Computed values

Q: What does r²SCAN+rVV10 give for monoclinic AgAuI2 (C2/m)?
A: The ΔE_f is -0.10 eV atom⁻¹.

Task: estimate the PBEsol with the coupling to phonons result for tetragonal Ti2CN (I41/amd).
Answer: electronic heat capacity coefficient γ_el 3.93 mJ/(mol K²)

Task: estimate the DFT (r2SCAN) result for fcc iridium (Fm-3m) (at a pressure of 4 GPa).
Answer: average volume per atom 14.1 Å³/atom
In experiments on Ir (Fm-3m) at ambient pressure, the volume is 14.15 Å³/atom (diffraction).

Task: estimate the DFT (r2SCAN) result for tetragonal Ra2AcBiO6 (I4/m).
Answer: theoretical density 8.95 g/cm³, E_hull (compound itself excluded from the hull) -74 meV per atom and cohesive energy of the solid 5.08 eV atom⁻¹

Task: estimate the hybrid DFT (HSE06) result for orthorhombic Cs2PbSe2 (Ibam).
Answer: computed bandgap 2.17 eV

Q: What does DFT-PBE give for RuSn2 (Fm-3m)?
A: The net magnetization is 0.00 μB per atom.

Task: estimate the DFT (r2SCAN) result for triclinic Na3BiOsVO8 (P1).
Answer: largest atomic magnetic moment 1.28 Bohr magnetons, μ_0M 0.00 T and magnetic energy difference ΔE = E_other − E_FM (lowest-energy other order) -13 meV per magnetic atom

Q: What does DFT (r2SCAN) give for trigonal trimagnesium diantimonide (+2% [11-20] uniaxial strain, lateral dimensions fixed)?
A: The mean NN distance is 2.891 angstrom, the min. Sb–1NN distance is 2.837 angstrom and the d_max from Sb to its first coordination shell is 3.155 angstrom.